| crystal | symmetry | system | functional | remark | calculated band gap [eV] | experiment |
|---|---|---|---|---|---|---|
| cubic ZrAuIn | F-43m | (110) slab, 15.9 Å thick film | r2SCAN | - | 0.00 | - |
| tetragonal BaAu4In2 | I4/mcm | - | r2SCAN | - | 0.00 | - |
| Rb2CrNpS4 | P2/m | - | HSE06 | - | 0.42 | - |
| CsLiHgTe2 | I-4m2 | - | r²SCAN+rVV10 | - | 1.12 | - |
| tetragonal TiV4Mo3 | P4/mmm | - | TM | - | 0.00 | - |
| Li3Tl3PtO8 | R-3m | - | HSE06 | - | 2.01 | - |
| orthorhombic HfGeSi2O8 | Cmm2 | (010) slab, 9.5 Å thick film | HISS | - | 5.26 | - |
| triclinic SnZrI4Cl2 | P-1 | - | HSE06 | - | 1.86 | - |
| tetragonal ScSi2 (scandium disilicide) | I41/amd | - | PBEsol | - | 0.00 | - |
| tetragonal LaRhGeSi2 | I4mm | - | HSE06 | - | 0.00 | - |
| Cs2In2As2O | C2/m | (110) surface, 12.1 Å film | SCAN | - | 1.19 | - |
| tetragonal Pb2GeTe2F2 | P-4m2 | constrained to the Ba2GeTe2F2 lattice | PBEsol+SOC | - | 0.00 | - |
| hexagonal V2NS | P63/mmc | - | r2SCAN | - | 0.00 | - |
| PrTbNBr3 | C2/m | - | HSE06 | 4f levels left out | 2.73 | - |
| monoclinic SnH2F2 | C2/c | - | GW (G₀W₀@r²SCAN) | - | 8.26 | - |
| Ag2ZnGeTe2S2 | C2 | - | HSE06 | - | 0.98 | - |
| tetragonal MgCdSe2 | I-42d | - | HSE06 | - | 2.57 | - |
| monoclinic TiSn2V2S6 | C2/m | - | HSE06 | - | 0.00 | - |
| tetragonal ZrMnGe | I4/mmm | - | LDA | - | 0.00 | - |
| tetragonal CsRb2UF8 | I-4m2 | - | HSE06 | - | 3.40 | - |
| rhombohedral Ba2Sb2Te3 | R-3m | - | HSE06 with spin-orbit coupling | - | 0.55 | - |
| rhombohedral LiInS2 (lithium indium disulfide) | R-3m | - | LAK | - | 2.50 | LiInS2 (Pna21): band gap = 3.56 eV (295 K, optical transmittance) |
| orthorhombic ZnGeO3 (zinc metagermanate) | Ibam | - | PBEsol | - | 2.36 | - |
| monoclinic Ti3Ni2Pd2Sb4 | Pm | - | HSE06 | - | 0.00 | - |
| orthorhombic Sr3ScAs3 | Cmce | - | r²SCAN+rVV10 | - | 1.52 | - |
| trigonal ScInAl2O6 | P-3m1 | - | r2SCAN | - | 3.65 | - |
| orthorhombic LaCuNb2O7Cl | Pbam | - | HSE06 | - | 2.86 | - |
| monoclinic Sr2HgO2At2 | C2/m | - | HSE06 | - | 2.92 | - |
| orthorhombic W2PtNi | Pmm2 | - | r²SCAN+rVV10 | - | 0.00 | - |
| tetragonal Hf2N2O | I4/mmm | - | M06-2X | - | 5.49 | - |
| Sc5SiSe4 | I4/m | - | r2SCAN | - | 0.00 | - |
| CsNaTlBi | R3m | - | r²SCAN+D4 | - | 0.74 | - |